Within r2SCAN+U, triclinic Ca7Mn7O23SrTi (space group #1) is found to have an elastic stiffness constant C45 of 4.1 GPa, an elastic stiffness constant C46 of 0.8 GPa and an elastic stiffness constant C56 of 0.0 GPa.
tetragonal GeP4Y5 (space group #87) was studied in DFT-r2SCAN, where its average Bader volume of Y equals 15.3 Å³, its average Bader volume of Ge equals 32.8 Å³ and its average Bader volume of P equals 31.0 Å³.
As measured, Pb2O3 (P21/c) has a volume of 15.28 Å³/atom (diffraction). Within DFT-PBEsol, Pb2O3 (space group P21/c) is found to have a cell volume per atom of 15.4 Å³ per atom.
Within r2SCAN+D3(BJ), a substitutional hydrogen impurity at the oxygen site (H_{O}) (2-fold site) in monoclinic F5KN2O2S (space group #11) (substituted fraction x = 1/8) is found to have a lattice constant a of 5.142 Å, a b of 5.445 Å, a unit-cell edge length c of 10.55 Å, an average nearest-neighbor distance at the doped site of 1.038 Å and a lattice volume change on a per-atom basis of 2.183 %.
zirconia with a crystalline WZr overlayer, with 4.5 O/nm² at the interface was studied in r2SCAN with HSE06 band edges (remark: a learned potential made the glass; doubtful), where its p-type barrier height equals 4.10 eV.
Mobile electrons in rhombohedral CaF6Se (space group #148) was studied in r2SCAN+SOC, where its largest ratio of power factor to scattering time at 300 K equals 16 ×10¹⁰ W/(m K² s), its largest ratio of power factor to scattering time at 600 K equals 20 ×10¹⁰ W/(m K² s) and its largest ratio of power factor to scattering time at 900 K equals 18 ×10¹⁰ W/(m K² s).
Hole carriers in monoclinic PtP2O7 (platinum pyrophosphate) (space group #14) was studied in r2SCAN+SOC, where its 300 K Seebeck coefficient when doped to 1e+18 carriers per cubic centimeter equals 639 uV/K, its 300 K Seebeck coefficient when doped to 1e+19 carriers per cubic centimeter equals 441 uV/K, its 300 K Seebeck coefficient when doped to 1e+20 carriers per cubic centimeter equals 248 uV/K and its 300 K Seebeck coefficient when doped to 1e+21 carriers per cubic centimeter equals 81 uV/K.
BaPb2TeO6 (space group P21/c) was studied in DFT-r2SCAN, where its distance to the convex hull equals 30 meV atom⁻¹, its atomisation energy per atom equals 4.36 eV/atom, its density ρ equals 7.68 g/cm^3 and its formation enthalpy with spin-orbit coupling equals -1.594 eV/atom.
Within r2SCAN+rVV10, Sr2HgI4 (space group R-3m) is found to have a Bader partial charge averaged over Sr sites of 1.54 e, a Bader partial charge averaged over Hg sites of -0.02 e and a Bader partial charge averaged over I sites of -0.76 e.
a (110)-oriented tetragonal Ba2Se3 surface (space group #109) (film thickness 8.6 Å) was studied in rev-vdW-DF2 (remark: doubtful: it includes the strain energy of another functional's geometry), where its surface energy per unit area equals 0.49 J/m^2.
Within DFT-r2SCAN, orthorhombic BaNi2P3 (space group #63) is found to have a Bader partial charge averaged over Ba sites of 1.41 e, a Bader partial charge averaged over Ni sites of 0.09 e and a Bader partial charge averaged over P sites of -0.53 e.
triclinic Ca3O12Si3V2 (space group #2) was studied in r2SCAN+U, where its cell volume per atom equals 11.0 Å³ per atom.
La2FeRhGe4 (space group Amm2) was studied in DFT-r2SCAN, where its first-neighbor distance r(Fe–Ge) equals 2.43 Å, its first-neighbor distance r(Rh–Ge) equals 2.44 Å, its dNN(Ge–Ge) equals 2.51 Å and its first-neighbor distance r(La–Ge) equals 3.26 Å.
tetragonal Br5Cs2FTc (space group #107) was studied in r2SCAN+rVV10, where its first-neighbor distance r(Tc–F) equals 1.93 Å, its first-neighbor distance r(Tc–Br) equals 2.52 Å and its first-neighbor distance r(Cs–Br) equals 3.72 Å.
orthorhombic BaI4Sr (space group #74) was studied in DFT-HSE06, where its calculated band gap equals 4.73 eV.
Within r2SCAN+rVV10, trigonal Br6MgPuTl (space group #163) is found to have a calculated minimum direct band gap of 1.06 eV and a calculated band gap with SOC of 0.91 eV.
Within r2SCAN+U+rVV10, Ag2Mn3Br8 (space group R-3m) is found to have a distance to the convex hull of 34 meV atom⁻¹ and a density ρ of 4.86 g/cm^3.
Osmium-189 Mössbauer spectra of monoclinic Ag3Br6Cl2Os (space group #12) was studied in r2SCAN+rVV10, where its δ(Os) relative to the ¹⁸⁹Ir source equals 0.77 mm/s.
Within r2SCAN+rVV10, orthorhombic Sb5Sc4Zr (space group #71) is found to have an Im ε_inter at ħω = 0.5 eV of 29, an Im ε_inter at ħω = 0.75 eV of 14, an Im ε_inter at ħω = 1 eV of 12, an Im ε_inter at ħω = 1.25 eV of 12, an Im ε_inter at ħω = 1.5 eV of 12 and an Im ε_inter at ħω = 2 eV of 15.
tetragonal GeLi2RaS4 (space group #121) was studied in DFT-r2SCAN, where its absolute value of eQV_zz/h at the sulfur nucleus equals 23.6 MHz and its highest S NQR frequency equals 11.9 MHz.
Within HSE06+SOC, hole carriers in tetragonal Ag2F6Sn (space group #136) (remark: The holes are so heavy that they may hop rather than move in bands, which the calculation assumes) is found to have a 300 K Seebeck coefficient when doped to 1e+18 carriers per cubic centimeter of 796 uV/K, a 300 K Seebeck coefficient when doped to 1e+19 carriers per cubic centimeter of 597 uV/K, a 300 K Seebeck coefficient when doped to 1e+20 carriers per cubic centimeter of 399 uV/K and a 300 K Seebeck coefficient when doped to 1e+21 carriers per cubic centimeter of 199 uV/K.
FeNi (space group I41/amd) was studied in DFT-r2SCAN, where its E_form equals -0.06 eV/atom.
Within DFT-r2SCAN, monoclinic Na2BeO2 (sodium beryllate) (space group #14) is found to have a Kurtz–Perry effective second-harmonic generation coefficient dKP of 0.00 pm/V and a d_max for E(2ω) ∥ E(ω) of 0.00 pm/V.
Within DFT-r2SCAN, Sc3MgPt2 (space group Pmc21) is found to have a rigidity modulus of 21.3 GPa, a tensile modulus of 59.3 GPa, a ν of 0.39, a density ρ of 7.59 g/cm^3, a bulk modulus (K) of 87.1 GPa and a universal anisotropic index of 1.8.
Within DFT-r2SCAN, tetragonal Al3Ga4Sr (space group #123) is found to have a resistivity–mean free path product along the worst axis of 48.8 ×10⁻¹⁶ Ω m².
Within r2SCAN+SOC, orthorhombic CaCl5CsTl2 (space group #71) is found to have a r2SCAN+SOC band gap of 4.07 eV.
The (100) facet of orthorhombic CO (carbon monoxide) (space group #62) was studied in r2SCAN+rVV10, where its surface energy per unit area equals 0.05 J/m^2.
Within r2SCAN+rVV10 shifted to the HSE06 gap, tetragonal GeTe4Tl2Zn (space group #121) is found to have a n(0) of 3.52, a high-frequency dielectric constant of 12.4, a real refractive index (589 nm) of 4.31, a static electronic birefringence of 0.178, a birefringence at 589 nm of 1.014 and a direct-transition absorption onset at α = 1 × 10⁴ cm⁻¹ of 1.17 eV.
Within DFT-r2SCAN, Lu2OsAg (space group Fm-3m) is found to have a partial DOS of Lu 5d states at EF per eV and Lu atom of 0.53, a partial DOS of Lu 4f states at EF per eV and Lu atom of 0.004, a partial DOS of Os 5d states at EF per eV and Os atom of 0.40 and a partial DOS of Ag 4d states at EF per eV and Ag atom of 0.068.
Within DFT-HSE06, La on Zr's site next to La on Zr's site in monoclinic ZrO2 (space group P21/c) (remark: the host may rearrange around La_Zr–La_Zr(0)) is found to have a pairing energy (isolated defects minus complex) for (La_{Zr}-La_{Zr})^× from La_{Zr}^× + La_{Zr}^× of 0.85 eV.
Mn2NbV3O12 (space group P1) was studied in r2SCAN+U shifted to the HSE06 gap, where its calculated optical absorption onset relative to Eg equals 0.10 eV, its direct-transition absorption onset at α = 10 × 10⁴ cm⁻¹ equals 3.04 eV, its direct optical absorption coefficient α at λ = 589 nm equals 0.00 per μm and its ideal PCE at 0.5 μm absorber thickness (direct transitions only) equals 11.7 %.
Within DFT-r2SCAN, cubic HgNdPt4 (space group #216) is found to have a rigidity modulus of 64 GPa and a tensile modulus of 171 GPa.